First-principles data

Hf₃N [R3̄c] was studied in r²SCAN, where its computed bandgap equals 0.00 eV.
BiLi₃Mg₂Te₂ [I4̄m2] was studied in HSE06, where its computed bandgap equals 2.16 eV.
Within PBEsol+D3, AlIn₂N₃ [P3̄m1] is found to have a computed bandgap of 1.20 eV.
Mg2SiO4 [Fd-3m] was studied in GGA-PBEsol, where its computed bandgap equals 4.93 eV. When Mg2SiO4 (forsterite, Pnma) is measured, the band gap is 8.8 eV (298 K, approximate value).
Within GGA-PBE, HgNTi₃ [Pm3̄m] is found to have a computed bandgap of 0.00 eV.
rock-salt SeSr (under 2 GPa pressure) was studied in GGA-PBEsol, where its computed bandgap equals 1.92 eV. As measured, SeSr (NaCl type, Fm-3m) at ambient pressure has an optical gap of 3.73 eV (300 K, absorption edge).
Within r²SCAN, AlPt₂Zn [Fm3̄m] is found to have a computed bandgap of 0.00 eV.
Within HSE06, BiKNa₂ [Fm3̄m] is found to have a computed bandgap of 0.46 eV.
MgPt₃ [Pm3̄m] was studied in r²SCAN, where its computed bandgap equals 0.00 eV.
CdCrO4 [Cmcm] was studied in HSE06, where its computed bandgap equals 3.54 eV.
In2Al2N3As [Cm] (+2.4% uniaxial strain along [010]) was studied in LAK (remark: doubtful: the gap is so narrow that the bands may be crossed or inverted), where its computed bandgap equals 0.12 eV.
Within HSE06, TlVO2F2 [Pbcm] is found to have a computed bandgap of 2.81 eV.
KNaSn₂Sr₃ [R3m] was studied in HSE06, where its computed bandgap equals 0.81 eV.
BeO₄PbSi [Cc] was studied in HSE06, where its computed bandgap equals 5.19 eV.
Within GGA-PBE, antifluorite K₂Te (under +1.8% shear between [001] and [110]) is found to have a computed bandgap of 2.12 eV.
RbLaS2 [R-3m] (on the lattice of KLaS2) was studied in TASK, where its computed bandgap equals 3.92 eV. Experimentally, RbLaS2 (R-3m) has a band gap of 3.84 eV (doped, band edge in photoluminescence excitation).
NaBeN [Pnma] was studied in HSE06, where its computed bandgap equals 2.85 eV.
Within HSE06, F₂₃Hg₆Na₃Sn₄ [Cm] is found to have a computed bandgap of 3.44 eV.
Within HSE06, GaH₂N [P3m1] is found to have a computed bandgap of 4.92 eV.
Al₃BN₂P₂ [P4̄m2] was studied in HSE06, where its computed bandgap equals 1.13 eV.
Within r²SCAN, HgLaTe [P4/nmm] is found to have a computed bandgap of 0.00 eV.
Within HSE06, O₄Tl₃V [Pmn2₁] is found to have a computed bandgap of 3.21 eV.
CaHg2I2 [P-3m1] was studied in HSE06, where its computed bandgap equals 2.04 eV.
AgLa₅O₇S₅Ti₂ [Pnma] was studied in HSE06, where its computed bandgap equals 2.71 eV. In the lab, AgLa5O7S5Ti2 (Pnma) shows a band gap of 2.2 eV.
Within r²SCAN+D4, ClFTeTh [P2₁/m] is found to have a computed bandgap of 1.07 eV.
CuFeBr4 [P-42c] was studied in r²SCAN+U+rVV10, where its computed bandgap equals 1.06 eV.
Tl2AgBSe4 [P-1] was studied in r²SCAN+rVV10, where its computed bandgap equals 1.20 eV.
LiScTe2 [I41/amd] was studied in r²SCAN, where its computed bandgap equals 0.69 eV.
Within PBE+U, CoFeAlO4 [Imma] is found to have a computed bandgap of 1.47 eV.
Within GGA-PBE, WMoO6 [P4mm] (+1.5% biaxial strain in the (001) plane) is found to have a computed bandgap of 0.17 eV.
Br₃Lu [R3̄] was studied in DD-r²SCANH with spin-orbit coupling, where its computed bandgap equals 6.24 eV.
ordered Hf₀.₅Zr₀.₅C [I4₁/amd] was studied in LDA, where its computed bandgap equals 0.00 eV.